Computed values

Within PBEsol, RbRhS$_{2}$ (rubidium rhodium sulfide) (R$\bar{3}$m) (remark: without LO-TO splitting) is found to have a highest zone-center phonon of 323 cm-1.
Within r2SCAN, Co2NbSn (Fm-3m) (remark: without LO-TO splitting) is found to have a highest zone-center phonon of 205 cm-1.
Within PET-OMat-S+D3(BJ) (machine-learned potential), C$_{6}$H$_{2}$Cl$_{2}$O$_{4}$ (P2$_{1}$/c) (remark: without LO-TO splitting) is found to have a highest zone-center phonon of 2988 cm-1.
Within PET-OMat-S (machine-learned potential), Ti$_{4}$C$_{5}$ (titanium carbide) (I4/m) (fixed Ti$_{4}$N$_{5}$ cell) (remark: without LO-TO splitting) is found to have a highest zone-center phonon of 614 cm-1.
Hg4SeTe3 (I-42m) (on the lattice of Cd4SeTe3) was studied in PBEsol (remark: without LO-TO splitting), where its highest zone-center phonon equals 161 cm-1.
Within PET-OMAD-S (machine-learned potential), the Zr-Co compound Zr$_{3}$Co (Cmcm) (under +1.5% shear between [010] and [001]) (remark: without LO-TO splitting) is found to have a highest zone-center phonon of 212 cm-1.
B$_{3}$P$_{2}$Sb (P3m1) (+1% (0001) biaxial strain) was studied in r2SCAN (remark: without LO-TO splitting), where its highest zone-center phonon equals 793 cm-1.
Sb$_{2}$SnSe$_{5}$ (P1) (-0.8% (001) biaxial strain) was studied in SevenNet-l3i5+D3(BJ) (machine-learned potential) (remark: without LO-TO splitting), where its highest zone-center phonon equals 232 cm-1.
Within MACE-MPA-0 (machine-learned potential), the Hg-Pt-Al compound HgPt$_{3}$Al$_{8}$ (Pm$\bar{3}$m) (remark: without LO-TO splitting) is found to have a highest zone-center phonon of 316 cm-1.
Au2BrI (P-421m) (-0.5% uniaxial strain along [110]) was studied in PET-MAD-S 1.6+D3(BJ) (machine-learned potential) (remark: without LO-TO splitting), where its highest zone-center phonon equals 229 cm-1.
Ti$_{2}$PtSSe$_{5}$ (P3m1) (at 4 GPa) was studied in r2SCAN+rVV10 (remark: without LO-TO splitting), where its highest zone-center phonon equals 342 cm-1.
Within MACE-MPA-0 (machine-learned potential), Ag$_{3}$BiSe$_{4}$ (silver bismuth selenide) (C2/m) (remark: without LO-TO splitting) is found to have a highest zone-center phonon of 185 cm-1.
MnRuNiAl (F-43m) (+2.25% uniaxial strain along [001], other dimensions held) was studied in PBEsol (remark: without LO-TO splitting), where its highest zone-center phonon equals 318 cm-1.
ordered Hg$_{0.2}$Cd$_{0.8}$S$_{0.2}$Te$_{0.8}$ (R3m) (-0.8% (0001) biaxial strain) was studied in Stillinger-Weber (force field) (remark: without LO-TO splitting), where its highest zone-center phonon equals 335 cm-1.
Sr2AuGa (Amm2) was studied in MACE-MPA-0 (machine-learned potential) (remark: doubtful: it relaxed to a cell whose proportions differ from the given one's by over 8%; without LO-TO splitting), where its highest zone-center phonon equals 135 cm-1.
Within r2SCAN, K$_{2}$TlInCl$_{8}$ (potassium thallium indium chloride) (I$\bar{4}$) (at 1 GPa) (remark: without LO-TO splitting) is found to have a highest zone-center phonon of 320 cm-1.
BaSc(BO$_{3}$)$_{2}$ (R$\bar{3}$) was studied in r2SCAN (remark: has imaginary modes; without LO-TO splitting), where its highest zone-center phonon equals 1242 cm-1.
Within r2SCAN+rVV10, InPSeS$_{3}$ (P1) (remark: without LO-TO splitting) is found to have a highest zone-center phonon of 545 cm-1.
When LiO (P63/mmc) at ambient pressure is measured, the highest zone-centre phonon is 790 cm⁻¹ (powder, Raman). LiO (P-62m) (at 3 GPa) was studied in PBEsol (remark: without LO-TO splitting), where its highest zone-center phonon equals 917 cm-1.
ordered Ba$_{0.5}$Ca$_{0.5}$Dy$_{2}$O$_{4}$ (Pmc2$_{1}$) was studied in PBE0 (remark: without LO-TO splitting), where its highest zone-center phonon equals 640 cm-1.